Calculated properties

We ran LAK on delta-TaN (Fm-3m) (at 2.5 GPa) and found that its density of states within about 0.2 eV of the Fermi energy is 0.406 states/eV per atom and its average vF is 10.06 10⁵ m/s.
We ran r2SCAN on low-temperature Mn4Al11 and found that its lowest antisite pair formation energy is 1.04 eV.
When CdTcO4Br (C2/m, no. 12) is calculated with r2SCAN, the mean Cd Bader volume is 15.9 Å3, the mean Tc Bader volume is 11.5 Å3, the mean O Bader volume is 17.9 Å3 and the mean Br Bader volume is 38.7 Å3.
We ran r2SCAN+SOC on n-type conduction in ThTe3 (P21/m, no. 11) (remark: The undoped crystal's own electrons and holes change the coefficient by 10 μV/K or more up to 10¹⁸ per cm³ at 600 K and up to 10¹⁹ at 900 K, and the second set's often at heavier doping and lower temperature too. Those values hang on the gap, and on giving electrons and holes the same relaxation time. r2SCAN usually makes a gap too narrow) and found that its max. power factor/τ (T = 300 K) is 25 ×10¹⁰ W/(m K² s), its max. power factor/τ (T = 600 K) is 60 ×10¹⁰ W/(m K² s) and its max. power factor/τ (T = 900 K) is 99 ×10¹⁰ W/(m K² s).
When Mn substituting for Mg (MnMg) in MgLaPt2Al2 (P-3m1, no. 164) (1 in 6) is calculated with r2SCAN, the substitutional energy is 0.07 eV.
When YAgAl3 (I-4m2) is calculated with r2SCAN, the absorptive part of the interband relative permittivity at 0.5 eV is 50, the absorptive part of the interband relative permittivity at 0.75 eV is 24, the absorptive part of the interband relative permittivity at 1 eV is 28, the absorptive part of the interband relative permittivity at 1.25 eV is 23, the absorptive part of the interband relative permittivity at 1.5 eV is 23 and the absorptive part of the interband relative permittivity at 2 eV is 23.
We ran HISS on Bi substituting for Cu (BiCu) in CaCu2O3 (Pmmn, no. 59) (1 in 16) and found that its density of states within about 0.4 eV of the Fermi energy is 0.185 states/eV per atom.
When CaZnAl3 (I4mm, no. 107) is calculated with r2SCAN, the magnitude of the Zn quadrupole coupling constant is 8.60 MHz and the highest nuclear quadrupole resonance frequency of zinc is 2.58 MHz.
We ran r2SCAN on BaPtAs2O8 (C2/m) and found that its minimum optical phonon frequency ω_min at the Γ point (imaginary modes negative) is 57.26 1/cm, its mean electronic dielectric constant ε∞ is 3.800 and its n∞ (orientational average) is 1.949.
When Ag18CoN6Se5O18 (P3, no. 143) is calculated with r2SCAN, the G is 10 GPa and the tensile modulus is 30 GPa.
When SnSi4C (Imm2, no. 44) (at 4 GPa) is calculated with r2SCAN (remark: without LO-TO splitting), the ω_max(Γ) is 576 1/cm.
When Mg substituting for Sc (MgSc) in bixbyite Sc2O3 (site 24d at 0.29 0 0.25) is calculated with r2SCAN with HSE06 band edges, the zero-phonon line (ZPL) for electron capture at q = 0 is 4.63 eV, the Franck–Condon relaxation energy on electron trapping by the 0 charge state is 1.13 eV, the mean phonon energy ħω for electron capture at q = 0 is 59 meV, the lower bound on the HR factor for electron capture at charge 0 is 19.3, the classical activation energy for non-radiative electron capture by a centre of charge 0 is 2.70 eV and the photoluminescence peak energy for radiative recombination of a conduction-band electron with the defect in charge state 0 is 3.50 eV.
When Sn4SbTe7 (P-3m1, no. 164) is calculated with r2SCAN+rVV10, the G is 9.8 GPa, the tensile modulus is 26.7 GPa, the Poisson's ratio σ is 0.37, the ρ_calc is 6.43 g/cm^3, the bulk modulus under hydrostatic loading is 32.4 GPa and the A^U is 3.0.
When Y5Pd2As (I4/mcm, no. 140) is calculated with r2SCAN, the Y 4d partial density of states at the Fermi level per eV per Y atom is 0.65, the Pd 4d partial density of states at the Fermi level per eV per Pd atom is 0.095, the As 4s partial density of states at the Fermi level per eV per As atom is 0.022 and the As 4p partial density of states at the Fermi level per eV per As atom is 0.061.
When Zr3AlC (Cmcm) is calculated with r2SCAN, the Drude plasma frequency in the a direction is 5.3 eV, the ħω_p,b is 2.3 eV and the plasma energy along the c axis is 3.0 eV.
When CsPbBr3 (Cmcm, no. 63) is calculated with r2SCAN+D3(BJ), the mh* (harmonic average over directions) is 0.583 m_0. Experimentally, CsPbBr3 (Pnma) has a hole mass of 0.26 m_e (angle-resolved photoelectron spectroscopy).
When NbMo2Cr (F-43m, no. 216) is calculated with r2SCAN, the dNN(Mo–Mo) is 2.71 Å, the first-neighbor distance r(Nb–Cr) is 2.71 Å and the first-neighbor distance r(Nb–Mo) is 2.71 Å.
We ran r2SCAN on SrCa2LaAg4 (R-3m) and found that its λ at the reflectance dip is 670 nm and its reflectivity at the dip is 35 %.
We ran r2SCAN+D3(BJ) on PSF3 (Pmn21, no. 31) (at 8 GPa) and found that its mh* (harmonic average over directions) is 1.348 m_0.
When As substituting for S (AsS) in HfS3 (P21/m, no. 11) (site 2e at 0.03 0.25 0.83) is calculated with DD-RSH-CAM, the (0/−) acceptor level above the valence band is 1.45 eV and the (0/−) acceptor level below the conduction band is 0.80 eV.
When Nb substituting for Ti (NbTi) in ordered Hf0.5Ti0.5O2 (I41/a, no. 88) is calculated with r2SCAN with HSE06 band edges (remark: further charges may be stable), the 0–0 transition energy for hole capture starting from charge state 0 is 3.92 eV, the Franck–Condon shift for hole capture at charge 0 is 0.71 eV, the mean phonon energy Eph for capture of a hole by the 0 charge state is 85 meV, the lower limit on the Huang–Rhys factor for hole capture by a center of charge 0 is 8.4 and the luminescence band maximum for radiative capture of a hole by the defect with charge 0 is 3.21 eV.
When AgPdSn2F11 (C2/m, no. 12) is calculated with r2SCAN, the mean atomic spin moment of palladium including its induced spin density is 2 μB.
When Mg2Zn6Ga (P-3m1) is calculated with r2SCAN, the Zn 3d partial density of states at the Fermi level per eV per Zn atom is 0.006, the Ga 4s partial density of states at the Fermi level per eV per Ga atom is 0.027 and the Ga 4p partial density of states at the Fermi level per eV per Ga atom is 0.29.
We ran r2SCAN+rVV10 on Zr3Te4S2 (P3m1) and found that its computed Eg^SOC is 0.00 eV.